{"compound": "Ba2ZnSi2O7", "space_group": "C2/c, no. 15", "method": "an estimate of Ce³⁺'s light (r2SCAN+U ΔSCF and a learned potential's force constants)", "estimated Ce³⁺ Stokes shift [eV]": 0.21, "estimated bandwidth of each component of the Ce³⁺ emission doublet at room temperature [meV]": 193}
{"compound": "La3Sb5O12", "space_group": "I-43m, no. 217", "method": "an estimate of Ce³⁺'s light (PBEsol ΔSCF and a learned potential's force constants)", "estimated Ce³⁺ Stokes shift [eV]": 0.31, "estimated bandwidth of each component of the Ce³⁺ emission doublet at room temperature [meV]": 245}
{"compound": "NaY2Al3Hf2O12", "space_group": "I41/acd, no. 142", "method": "an estimate of Ce³⁺'s light (r2SCAN+U ΔSCF and a learned potential's force constants)", "estimated Ce³⁺ Stokes shift [eV]": 0.24, "estimated bandwidth of each component of the Ce³⁺ emission doublet at room temperature [meV]": 209}
{"compound": "Ba2LaAlO5", "space_group": "Pbcm, no. 57", "method": "an estimate of Ce³⁺'s light (r2SCAN+U ΔSCF and a learned potential's force constants)", "estimated Ce³⁺ Stokes shift [eV]": 0.31, "estimated bandwidth of each component of the Ce³⁺ emission doublet at room temperature [meV]": 227}
{"compound": "Gd2SiO5", "space_group": "P21/c", "method": "an estimate of Ce³⁺'s light (r2SCAN+U ΔSCF and a learned potential's force constants)", "estimated Ce³⁺ Stokes shift [eV]": 0.37, "estimated bandwidth of each component of the Ce³⁺ emission doublet at room temperature [meV]": 252}
{"compound": "Lu3YO6", "space_group": "R-3, no. 148", "system": "site: Y2", "method": "an estimate of Ce³⁺'s light (r2SCAN+U ΔSCF and a learned potential's force constants)", "estimated Ce³⁺ Stokes shift [eV]": 0.49, "estimated bandwidth of each component of the Ce³⁺ emission doublet at room temperature [meV]": 304}
{"compound": "lithium strontium orthosilicate (Li2SrSiO4)", "space_group": "P3121, no. 152", "method": "an estimate of Ce³⁺'s light (PBEsol ΔSCF and a learned potential's force constants)", "estimated Ce³⁺ Stokes shift [eV]": 0.23, "estimated bandwidth of each component of the Ce³⁺ emission doublet at room temperature [meV]": 206}